Compound & Symmetry & Case & Method & Remark & Result & measured \\
\hline
Ta₄TiS₁₀ & R3m, No. 160 & - & HSE06 & - & calculated band gap 0.00 eV & Ti0.2Ta0.8S2 (alloy): band gap 0 eV (a metal, no gap) \\
Sn₃Ba₄O₁₀ & I4/mmm, No. 139 & calculated at 300 K & r2SCAN & - & κ_ph 5.3 W/mK; isotopically pure κ_ph 5.4 W/mK; phonon thermal conductivity κ_ph in grains of size 100 nm 3.8 W/mK; lattice component of thermal diffusivity 2.3 mm²/s; volumetric heat capacity at constant volume 2.30 MJ/(m³ K); heat-capacity-weighted anharmonic linewidth-to-frequency ratio in percent 2.2 & - \\
PdRuZr₂Sb₂ & I-42d, No. 122 & mobile holes (h⁺) & HSE06 + SOC & - & (PF/τ)_max (300 K) 22 ×10¹⁰ W/(m K² s); (PF/τ)_max (600 K) 61 ×10¹⁰ W/(m K² s); (PF/τ)_max (900 K) 90 ×10¹⁰ W/(m K² s) & - \\
SrCu₂B₂O₆ & I-42m, No. 121 & - & r²SCAN+U & - & Weiss temperature θ_W -54 K & - \\
Cs3K2IrO6 & C2/m & - & r2SCAN & - & nearest-neighbour Ir–O distance 1.92 angstrom; nearest-neighbour K–O distance 2.74 angstrom; nearest-neighbour Cs–O distance 2.84 angstrom & - \\
SnZnSbP & I2₁2₁2₁, No. 24 & - & r²SCAN + SOC & - & valence-band spin splitting 14 meV; valence-band spin-splitting coefficient α 1.7 eV Å; CB spin splitting 13 meV; spin-splitting coefficient α for conduction electrons 1.6 eV Å & - \\
ZnRuSi₄ & I4/mcm, No. 140 & - & r2SCAN & - & maximum ρλ over the transport axes 124 ×10⁻¹⁶ Ω m² & - \\
(001) Al₂MgGeO₆ surface & C2/c, No. 15 & film thickness 10.0 Å & r2SCAN & - & CBM depth below vacuum 4.06 eV & - \\
CuRh₉Ni₂ & P4/mmm, No. 123 & - & r2SCAN & - & electronic DOS at the Fermi energy 0.95 per eV per atom & - \\
(110) C₂₀H₁₂Cd₃N₁₄S₆ surface & P-1, No. 2 & terminated by S (out of CS) over C (out of CS) and CdCN, from the bulk band edges & HSE06 & - & surface ionisation energy 6.99 eV & - \\
Al₂SrSi₂ & P-3m1, No. 164 & - & r2SCAN & - & pressure dependence ∂ν_i/∂P of the highest-frequency vibration 6.9 cm-1/GPa; Grüneisen parameter of the highest-frequency mode 1.17; smallest Gruneisen parameter of phonon modes at 50 cm-1 and above 0.95; B_0 63 GPa & bulk modulus 64 GPa (alpha, trigonal CaAl2Si2-type, powder, 300 K, high-pressure synchrotron XRPD) \\
Y₃Al₅O₁₂(110)/LaLuO₃(001) & - & - & r²SCAN+rVV10 & - & minimum distance across the interface d_min 1.75 angstrom & - \\
ZnRbP₃O₉ & R32, No. 155 & - & r2SCAN & - & basal-plane hole effective mass 5.4 m₀; m_h* along c 12 m₀ & - \\
RuSb & Pnma, No. 62 & - & r2SCAN & - & electronic DOS in a window of about ±0.4 eV centered on the Fermi energy 0.819 states/eV per atom & - \\
HoLaH₂I₄ & P-6m2, No. 187 & - & r²SCAN+rVV10 shifted to the HSE06 gap & - & n(0) 2.26; high-frequency dielectric constant ε_∞ 5.09; refractive index at 589 nm 2.35; Δn(λ → ∞) 0.018; refractive-index anisotropy at 589 nm 0.027; V_d 18 & - \\
In₃HgNa₂ & Pmm2, No. 25 & - & r2SCAN & - & volume-normalized absorption cross section of a small nanosphere in water (400–700 nm) 21 μm²/μm³; volume-normalized absorption cross section of a small nanosphere in water (700–1350 nm) 2.0 μm²/μm³ & - \\
LiFr₂SbBr₆ & Fm-3m, No. 225 & 121Sb Mössbauer spectrum & r²SCAN+rVV10 & - & Sb Mössbauer isomer shift with respect to InSb -9.81 mm/s; quadrupolar coupling constant at the Sb nucleus 0.00 mm/s & - \\
AlPt₂Zr₂Sb & I-42d, No. 122 & - & PBEsol & - & enthalpy of formation -1.04 eV atom⁻¹ & - \\
WZr₃N₄ & Pm-3m, No. 221 & - & r2SCAN & - & bulk modulus K 280 GPa & - \\
Ge₂RuO₆ & P-31m, No. 162 & - & r2SCAN & the magnetic order is undecided & magnetic moment 0.00 μ_B/atom & - \\
MgAg₂GeTe₄ & I-42m, No. 121 & - & r²SCAN+rVV10 & - & ρ_calc 5.43 g/cm^3; formation energy with respect to competing phases 34 meV/atom; cohesive energy of the solid 3.04 eV atom⁻¹ & - \\
TaFeO₄ & P2/c, No. 13 & - & r²SCAN+U & without LO-TO splitting & highest phonon wavenumber at q = 0 (without LO–TO splitting) 822 cm-1 & - \\
LuTmS₂Br₂ & Pmm2, No. 25 & - & r²SCAN+rVV10 & 4f levels left out & E above hull 0.0 meV/atom; ρ_calc 5.67 g/cm^3 & - \\
YNi4Sb2 & P42/mnm & - & r2SCAN & - & 4d-projected local density of states at the Fermi level per eV per yttrium atom 0.49; 3d-projected local density of states at the Fermi level per eV per nickel atom 0.79; 5s-projected local density of states at the Fermi level per eV per antimony atom 0.021; 5p-projected local density of states at the Fermi level per eV per antimony atom 0.32 & - \\
InCa₃Na₃P₄ & P6₃mc, No. 186 & - & r2SCAN & - & average Na Bader charge 0.81 e; average Ca Bader charge 1.43 e; average In Bader charge 0.66 e; average P Bader charge -1.85 e & - \\
Sr6Zn5In & Cmmm & - & r2SCAN & - & ω_p 3.68 eV; RMS Fermi velocity 4.85 ×10⁵ m/s; interconnect figure of merit ρλ 19.6 ×10⁻¹⁶ Ω m²; lowest free-carrier plasma energy 3.48 eV; largest principal plasma frequency 3.81 eV; ρ_0λ along the best axis 17.7 ×10⁻¹⁶ Ω m² & - \\
Al₄Ba₃O₉ & P-1, No. 2 & Mg(Al), Wyck. 2i, x/a = 0.41, y/b = 0.18, z/c = 0.81 & r²SCAN with HSE06 band edges & further charges may be stable & zero-phonon line energy E_ZPL for capture of an electron by the defect with charge 0 4.00 eV; relaxation energy for electron capture in charge state 0 1.27 eV; mean energy of the phonons coupled to electron capture by a center of charge 0 56 meV; lower bound to the Huang-Rhys S factor for electron capture at a centre in charge state 0 22.8; configuration-coordinate crossing-point barrier for electron capture by the 0 charge state 1.47 eV; luminescence band maximum for radiative capture of an electron by the defect with charge 0 2.73 eV & - \\
Mg(C₂H₃O₂)₂·2H₂O & C2/c, No. 15 & - & r²SCAN+rVV10 & - & magnetic moment 0.00 μ_B/atom & - \\
K4ZnBi2 & C2221 & (110) surface, ending in half a plane of K over K & r²SCAN+rVV10 & - & outward relaxation of surface K atoms relative to the slab center -0.07 angstrom & - \\
AlFe₂Zr₂ & Immm, No. 71 & - & r2SCAN & - & Fe–Fe nearest-neighbor distance 2.26 angstrom; nearest-neighbour Fe–Al distance 2.52 angstrom; nearest-neighbour Zr–Fe distance 2.78 angstrom & - \\
MgCa & Pm-3m & - & PBEsol & - & electronic DOS in a window of about ±0.2 eV centered on the Fermi energy 0.901 states/eV per atom; shear modulus (VRH average) 15.35 GPa; Young's modulus (Voigt–Reuss–Hill average) 38.58 GPa; C11 35.16 GPa; C12 22.01 GPa; C44 26.78 GPa & - \\
Ta₂Ca₄O₉ & P-3c1, No. 165 & - & a hybrid's calculation of manganese's light (HSE06 ΔSCF on r²SCAN+U's structure, scaled to measurement) & - & Mn²⁺ emission energy 2.01 eV & - \\